{"compound": "La4As3", "space_group": "I-43d", "method": "DFT-r2SCAN", "density [g/cm³]": 6.60, "energy above competing phases [meV/atom]": 40, "cohesive energy [eV/atom]": 5.01, "states at Fermi level [per eV per atom]": 1.10}
{"compound": "hexagonal close-packed Ti", "system": "-1.2% biaxial strain in the (0001) plane", "method": "DFT-r2SCAN", "lowest optical phonon at the zone centre (negative if imaginary) [cm⁻¹]": 143.7, "resistivity from phonons at 300 K (in the basal plane) [μΩ cm]": 43.99, "resistivity from phonons at 300 K (along c) [μΩ cm]": 41.33, "electron-phonon coupling constant λ": 0.510, "electrons' mean free path at 300 K [nm]": 3.150, "lab value": "unstrained Ti (P63/mmc): resistivity = 48 μΩ cm (single crystal, along c, 273 K), electron–phonon coupling constant = 0.38 (by McMillan's formula, from Tc and Debye temperature, mu* = 0.13); unstrained Ti (hexagonal, P63/mmc): resistivity = 45.4 μΩ cm (single crystal, in the basal plane, 298 K)"}
{"compound": "tetragonal CuLaO4Sr", "space_group": "I4mm", "method": "DFT-HSE06", "energy of formation [eV per atom]": -2.3}
{"compound": "cubic Cr2Te4Tl", "space_group": "Fd-3m", "method": "DFT-r2SCAN", "volume [Å³ per atom]": 30}
{"compound": "hexagonal Ca2Cu2I", "space_group": "P63/mmc", "method": "DFT-r2SCAN", "volume [Å³ per atom]": 26}
{"compound": "orthorhombic CaMoNa4O6", "space_group": "Fddd", "system": "Na self-interstitial (Na_i)", "method": "DFT-r2SCAN", "binding energy of one added Na atom [eV]": -1.02, "voltage for one added Na atom [V]": -1.02, "volume that one added Na atom takes up [Å³]": 21.6, "change of the cell's net moment with one Na atom added [μB]": 1}
{"compound": "orthorhombic AsIrZr", "space_group": "Pnma", "method": "r2SCAN+rVV10", "density [g/cm³]": 12.03, "energy above competing phases [meV/atom]": 43, "cohesive energy [eV/atom]": 6.55, "states at Fermi level [per eV per atom]": 0.13}
{"compound": "Nd2CuO4-type La2O4Pd", "method": "DFT-r2SCAN", "density [g/cm³]": 7.16, "energy above competing phases [meV/atom]": 43, "cohesive energy [eV/atom]": 6.15, "lab value": "density = 7.177 g/cm³ (powder, X-ray)"}
{"compound": "tetragonal CuGeMg", "space_group": "P4/nmm", "method": "r2SCAN+rVV10", "energy of formation [eV per atom]": -0.2}
{"compound": "Li2FeBO4", "space_group": "I212121", "method": "r2SCAN+U", "largest atomic moment [μB]": 3.75, "magnetisation [T]": 0.00, "lead of parallel spins over the best other order [meV per magnetic atom]": -21}
{"compound": "tetragonal HfO6Pb2Sn", "space_group": "P4mm", "method": "DFT-PBEsol", "volume [Å³ per atom]": 14}
{"compound": "delafossite CuGaO2", "space_group": "R-3m", "method": "MACE-MPA-0 (machine-learned potential)", "volume [Å³ per atom]": 11, "lab value": "volume = 11.32 Å³/atom (diffraction)"}
{"compound": "MoSi2-type AlAu2", "method": "DFT-PBE", "volume [Å³ per atom]": 17}
{"compound": "tetragonal LuO4Pa", "space_group": "I41/amd", "system": "no spin", "method": "DFT-r2SCAN", "energy of formation [eV per atom]": -4.0}
{"compound": "TaV3B8", "space_group": "P6/mmm", "method": "DFT-r2SCAN", "density [g/cm³]": 7.18, "energy above competing phases [meV/atom]": 20, "cohesive energy [eV/atom]": 6.71, "states at Fermi level [per eV per atom]": 0.38}
{"compound": "hexagonal MoNiP2", "space_group": "P63/mmc", "method": "a learned potential, quasi-harmonic to first order, on a structure that the potential relaxed and DFT didn't", "thermal expansion along c at 300 K by a learned potential [10⁻⁶/K]": 10.5}
{"compound": "orthorhombic In3Pd2Sn", "space_group": "Pmma", "method": "a learned potential, quasi-harmonic to first order, on a structure that the potential relaxed and DFT didn't", "thermal expansion along c at 300 K by a learned potential [10⁻⁶/K]": 14.4}
{"compound": "Bi2Sb2SI2", "space_group": "C2/m", "method": "r2SCAN+D4", "energy of formation [eV per atom]": -0.2}
{"compound": "orthorhombic CrSrTe2", "space_group": "Cmcm", "method": "r2SCAN+rVV10", "calculated band gap [eV]": 0.8}
{"compound": "tetragonal CaIr5P2Sc", "space_group": "P4/mmm", "method": "DFT-PBEsol", "energy of formation [eV per atom]": -0.9}
{"compound": "monoclinic Li2Te3Ti", "space_group": "C2/m", "method": "DFT-r2SCAN", "density [g/cm³]": 4.98, "energy above competing phases [meV/atom]": 62, "cohesive energy [eV/atom]": 3.39}
{"compound": "C-type Er2O7Si2", "method": "PET-OMat", "rise of pressure for each kelvin at fixed volume and 300 K by a learned potential [MPa/K]": 0.91}
{"compound": "3R-CuInO2", "method": "DFT-r2SCAN", "electronic permittivity": 4.99, "lowest optical vibration [cm⁻¹]": 128, "highest vibration at Γ, with the longitudinal shift [cm⁻¹]": 715, "total width of the hyperbolic ranges [cm⁻¹]": 225}
{"compound": "Pt2Al3", "space_group": "P-3m1", "method": "DFT-PBEsol", "energy of formation [eV per atom]": -1.0, "lab value": "formation enthalpy = -475 kJ/mol, or -0.9846 eV/atom (quoted from the de Boer and Pretorius compilations)"}